At the DFT (r2SCAN) level, Y2MgAg6 [C2/m] shows an E_hull of 69 meV per atom, an E_coh per atom of 3.22 eV/atom, an electronic density of states at the Fermi level N(EF) of 0.49 per eV per atom, a γ_band of 10.35 mJ/(mol K²) and a mass density of 7.69 g/cm³.
According to DFT (r2SCAN), GdYO2 [R-3m] has an E_hull of 103 meV per atom, an E_coh per atom of 6.55 eV/atom, an electronic density of states at the Fermi level N(EF) of 0.21 per eV per atom, a γ_band of 2.00 mJ/(mol K²) and a mass density of 6.33 g/cm³.
At the PBEsol+DMFT level, TiRuBi2O8 [Amm2] shows a Sommerfeld parameter γ of 12.64 mJ/(mol K²).
At the DFT (r2SCAN) level, YNiCu4 [P-6m2] shows an E_hull of 0.0 meV per atom, an E_coh per atom of 4.28 eV/atom, an electronic density of states at the Fermi level N(EF) of 0.53 per eV per atom, a γ_band of 7.50 mJ/(mol K²) and a mass density of 7.83 g/cm³.
At the r2SCAN+rVV10, quasi-harmonic to first order, at constant pressure, with the electrons' part, if any level, CdSr2P2 [No. 36] shows a heat capacity at constant pressure at room temperature (r2SCAN) of 120.0 J/(mol K).
At the r2SCAN+rVV10 level, amorphous As40Te33Se27 (remark: a learned potential made the glass) shows a vibrational entropy at room temperature of 5.39 k_B per atom and a zero-point energy of 23.0 meV per atom.
According to DFT (r2SCAN), Sc2N [R-3m] has an E_hull of 53 meV per atom, an E_coh per atom of 5.70 eV/atom, an electronic density of states at the Fermi level N(EF) of 0.47 per eV per atom, a γ_band of 3.30 mJ/(mol K²) and a mass density of 3.57 g/cm³.
According to DFT (r2SCAN), InY3Ge2 [No. 62] has an E_hull of 169 meV per atom, an E_coh per atom of 4.49 eV/atom, an electronic density of states at the Fermi level N(EF) of 0.40 per eV per atom, a γ_band of 5.64 mJ/(mol K²) and a mass density of 5.86 g/cm³.
At the PBEsol+DMFT level, ordered Ta1.5Nb1.5Pt [No. 155] (1:1 superlattice) shows a Sommerfeld parameter γ of 12.964 mJ/(mol K²).
According to DFT (r2SCAN), PdNiMgSc [No. 216] has an E_hull of 62 meV per atom, an E_coh per atom of 4.17 eV/atom, an electronic density of states at the Fermi level N(EF) of 0.65 per eV per atom, a γ_band of 6.12 mJ/(mol K²) and a mass density of 6.15 g/cm³.
In the lab, MgB4 (Pnma) shows a heat capacity of 70.35 J/(mol K) (299.53 K, corrected for impurities). At the DFT (r2SCAN) level, magnesium tetraboride (MgB4) [No. 62] shows a Cv (T = 50 K) of 4.0 J/(mol K), a Cv (T = 100 K) of 16.0 J/(mol K), a Cv (T = 200 K) of 44.0 J/(mol K), a Cv (T = 298 K) of 68.0 J/(mol K), a Cv (T = 600 K) of 103.5 J/(mol K) and a Cv (T = 1000 K) of 116.0 J/(mol K).
At the PBEsol+DMFT level, Zr6NiGa2 [P-62m] (at 4 GPa) shows a Sommerfeld parameter γ of 23.706 mJ/(mol K²).
At the DFT (r2SCAN) level, InMgLa [No. 74] shows an E_hull of 51 meV per atom, an E_coh per atom of 3.17 eV/atom, an electronic density of states at the Fermi level N(EF) of 0.52 per eV per atom, a γ_band of 3.69 mJ/(mol K²) and a mass density of 5.69 g/cm³.
According to r2SCAN+rVV10, glassy Si5Te50S45 (at.%) (remark: a learned potential made the glass) has a vibrational entropy at room temperature of 4.93 k_B per atom and a zero-point energy of 30.3 meV per atom.
At the PBEsol+DMFT level, CoCsS2 [No. 71] shows a Sommerfeld parameter γ of 22.940 mJ/(mol K²).
According to DFT (r2SCAN), SnNi2Zr2Sb [No. 122] has an E_hull of 0.0 meV per atom, an E_coh per atom of 5.16 eV/atom, an electronic density of states at the Fermi level N(EF) of 0.40 per eV per atom, a γ_band of 5.70 mJ/(mol K²), a mass density of 7.86 g/cm³ and a formation enthalpy with spin-orbit coupling of -0.742 eV/atom.
At the PBEsol+DMFT level, Al4NiAg2Ir [No. 42] shows a Sommerfeld parameter γ of 4.944 mJ/(mol K²).
At the DFT (r2SCAN) level, Ni4Sc3Ge2Si2 [No. 71] shows an E_hull of 75 meV per atom, an E_coh per atom of 5.12 eV/atom, an electronic density of states at the Fermi level N(EF) of 0.54 per eV per atom, a γ_band of 13.9 mJ/(mol K²) and a mass density of 5.91 g/cm³.
According to r2SCAN+rVV10, Bi2HgRb4 [No. 166] has a vibrational entropy S_vib at T = 50 K of 127.4 J/(mol K), a vibrational entropy S_vib at T = 100 K of 231.7 J/(mol K), a vibrational entropy S_vib at T = 200 K of 347.9 J/(mol K), a vibrational entropy S_vib at T = 298 K of 416.5 J/(mol K), a vibrational entropy S_vib at T = 600 K of 538.3 J/(mol K) and a vibrational entropy S_vib at T = 1000 K of 627.2 J/(mol K).
According to PBEsol+DMFT, lanthanum titanium trioxide (LaTiO3) [No. 12] has a Sommerfeld parameter γ of 3.935 mJ/(mol K²).
In experiments on MoO2 (P21/c), the standard entropy is 46.3 J/(mol K) (298 K). According to r2SCAN+U, tetragonal molybdenum dioxide (MoO2) has a vibrational entropy S_vib at T = 50 K of 1.5 J/(mol K), a vibrational entropy S_vib at T = 100 K of 8.4 J/(mol K), a vibrational entropy S_vib at T = 200 K of 29.1 J/(mol K), a vibrational entropy S_vib at T = 298 K of 49.2 J/(mol K), a vibrational entropy S_vib at T = 600 K of 93.9 J/(mol K) and a vibrational entropy S_vib at T = 1000 K of 130.5 J/(mol K).
At the PBEsol+DMFT level, ZnNi2Sc3 [No. 123] shows a Sommerfeld parameter γ of 10.146 mJ/(mol K²).
At the DFT (r2SCAN) level, Ir4Si5 [P21/m] shows a vibrational entropy S_vib at T = 50 K of 19.8 J/(mol K), a vibrational entropy S_vib at T = 100 K of 67.5 J/(mol K), a vibrational entropy S_vib at T = 200 K of 160.2 J/(mol K), a vibrational entropy S_vib at T = 298 K of 233.1 J/(mol K), a vibrational entropy S_vib at T = 600 K of 378.0 J/(mol K) and a vibrational entropy S_vib at T = 1000 K of 490.5 J/(mol K).
According to DFT (r2SCAN), Pt2TiHf3N [No. 71] has an E_hull of 106 meV per atom, an E_coh per atom of 6.94 eV/atom, an electronic density of states at the Fermi level N(EF) of 0.39 per eV per atom, a γ_band of 6.44 mJ/(mol K²), a mass density of 13.7 g/cm³ and a formation enthalpy with spin-orbit coupling of -1.236 eV/atom.
According to DFT (r2SCAN), CuPt4CoFe2 [No. 99] has an E_hull of 53 meV per atom, an E_coh per atom of 5.34 eV/atom, an electronic density of states at the Fermi level N(EF) of 0.63 per eV per atom, a γ_band of 11.84 mJ/(mol K²), a mass density of 15.43 g/cm³ and a formation enthalpy with spin-orbit coupling of -0.244 eV/atom.
According to DFT (r2SCAN), NpPa6N12 [No. 148] has a vibrational entropy S_vib at T = 50 K of 28 J/(mol K), a vibrational entropy S_vib at T = 100 K of 104 J/(mol K), a vibrational entropy S_vib at T = 200 K of 268 J/(mol K), a vibrational entropy S_vib at T = 298 K of 403 J/(mol K), a vibrational entropy S_vib at T = 600 K of 695 J/(mol K) and a vibrational entropy S_vib at T = 1000 K of 927 J/(mol K).
According to DFT (r2SCAN), TiRuAl2 [P-6m2] has a lowest zone-center optical phonon frequency (negative if imaginary) of 142.9 cm^-1, an average linear CTE at room temperature of 8.061 ppm/K, an α⊥c(300 K) of 7.750 ppm/K, a CTE ∥ c at room temperature of 8.683 ppm/K, a mean Gruneisen parameter ⟨γ⟩ (300 K) of 1.449 and a constant-pressure heat capacity at room temperature of 91.52 J/(mol K).
At the PBEsol+DMFT level, Co2ZrEr [No. 225] (biaxially strained by -1.5% in the (110) plane) shows a Sommerfeld parameter γ of 14.500 mJ/(mol K²).
In experiments on RuO2 (P42/mnm), the Sommerfeld coefficient is 5.13 mJ/(mol K²) (from 1.1 to 10 K, from the heat capacity, on a single crystal). According to PBEsol+DMFT, RuO2 [P42/mnm] has a Sommerfeld parameter γ of 13.647 mJ/(mol K²).
At the PBEsol+DMFT level, vanadium phosphide (VP) [No. 62] shows a Sommerfeld parameter γ of 2.280 mJ/(mol K²).
When Mg2PN3 (Cmc21) is measured, the volume is 10.87 Å³/atom (diffraction). According to DFT (r2SCAN), Mg2PN3 [Cmc21] has an average atomic volume at room temperature of 10.90 Å³/atom, a density at room temperature of 3.09 g/cm³, a static bulk modulus B0 of 159 GPa, a volumetric elastic modulus at 0 K of 155 GPa, a volumetric elastic modulus at room temperature of 154 GPa and a heat capacity Cp at room temperature of 95.4 J/(mol K).
At the r2SCAN, harmonic, at constant volume level, Cd3Au2K [No. 191] shows a harmonic heat capacity CV at 298 K (r2SCAN) of 147.0 J/(mol K).